Computed values

* tetragonal Tl2ZrCl5F [I4mm]: HSE calculated smallest direct gap 4.50 eV, calculated band-gap energy (incl. SOC) 4.30 eV, calculated minimum direct band gap with spin-orbit coupling 4.50 eV
* monoclinic Ca2Mg(AsO4)2·2H2O [P2_1/c]: HSE calculated smallest direct gap 6.21 eV, calculated band-gap energy (incl. SOC) 6.19 eV
* tetragonal Cd4MnTe5 [I-4]: HSE calculated smallest direct gap 1.93 eV, calculated band-gap energy (incl. SOC) 1.71 eV [observed: Cd4MnTe5 (alloy, F-43m): band gap 1.72 eV (UV-visible-NIR absorption edge)]
* hexagonal Rb3Ga2F9 [P6_3/mmc]: HSE calculated smallest direct gap 8.32 eV, calculated band-gap energy (incl. SOC) 8.31 eV
* tetragonal BaCuCm2O5 [P4/mbm]: HSE calculated smallest direct gap 3.52 eV, calculated band-gap energy (incl. SOC) 3.08 eV
* rhombohedral Li2MgZnF6 [R3]: HSE calculated smallest direct gap 8.43 eV, calculated band-gap energy (incl. SOC) 8.37 eV
* cubic AuIn5S8 [F-43m]: HSE calculated smallest direct gap 0.71 eV, calculated band-gap energy (incl. SOC) 0.55 eV, calculated minimum direct band gap with spin-orbit coupling 0.68 eV
* monoclinic Na3MoN3 [Cc]: HSE calculated smallest direct gap 2.52 eV, calculated band-gap energy (incl. SOC) 2.52 eV
* BaSnOS [Pbcm]: HSE calculated smallest direct gap 3.41 eV, calculated band-gap energy (incl. SOC) 3.39 eV, calculated minimum direct band gap with spin-orbit coupling 3.40 eV
* orthorhombic CaGe2O5: HSE calculated smallest direct gap 4.88 eV, calculated band-gap energy (incl. SOC) 4.88 eV
* triclinic C9H6N2O5 [P-1]: HSE calculated smallest direct gap 2.98 eV, calculated band-gap energy (incl. SOC) 2.92 eV
* monoclinic MgMn5Se6 [C2/m]: HSE calculated smallest direct gap 2.51 eV